crystal  symmetry  system  method  calculated band gap [eV]  experiment
Tl$_2$CaBr$_4$(001)  C2/m  slab thickness = 15.8 Å  r2SCAN+SOC  3.73  -
Ca$_2$TeCl$_2$(11$\bar{2}$0)  P$\bar{3}$m1  slab thickness = 9.0 Å  HSE06  3.39  -
ZnSrO$_2$  R$\bar{3}$m  -  HSE06  3.84  ZnSrO2 (Pnma): band gap = 3.95 eV (nanostructure, optical absorption edge)
Ba$_2$AsH  P4/nmm  -  r2SCANh  1.46  -
ZnMgO$_2$  P4/nmm  -  HSE06  3.88  Mg0.5Zn0.5O (alloy): band gap = 4.5 eV (film, metastable solid solution)
Al$_4$ZrSc  F$\bar{4}$3m  -  LDA  0.00  -
NbSi$_2$  P6/mmm  -  PBEsol  0.00  NbSi2 (P6222): band gap = 0 eV (a metal, no gap)
Ti$_3$Te$_5$  P$\bar{1}$  -  r2SCAN+rVV10  0.00  -
CoRbSbCl$_6$  P312  -  r2SCAN+U+rVV10  2.55  -
AuMgSrSi$_2$  I$\bar{4}$m2  -  r2SCAN  0.00  -
Ga$_2$MgBa$_2$P$_4$  C2/m  -  HSE06  0.91  -
Sc2HfInC  P4/mmm  +0.5% uniaxial strain along [110]  HSE06  0.00  -